Calculated properties

| crystal | space group | system | functional | result | observed |
|---|---|---|---|---|---|
| W2O2BrCl3 | Cm | - | DFT-HSE06 | HSE06 band gap 0.00 eV | - |
| CoZn₂Al₂ | I4/mmm, #139 | - | DFT-r2SCAN | enthalpy of formation -0.16 eV atom⁻¹ | - |
| Sr₂CoRuO₆ | I4/m, #87 | - | DFT-r2SCAN | mass density 5.99 g/cm³; energy above the convex hull of competing phases 12 meV atom⁻¹; cohesive energy per atom 5.24 eV atom⁻¹ | - |
| w-BN | P63mc | +1.6% biaxial strain in the (11-20) plane, other dimensions held | GW (G0W0 from PBEsol) | calculated Eg^dir 10.07 eV | BN (hexagonal (h-BN), P63/mmc): smallest direct gap = 6.45 eV (film, doped, 300 K, photocurrent excitation spectroscopy) |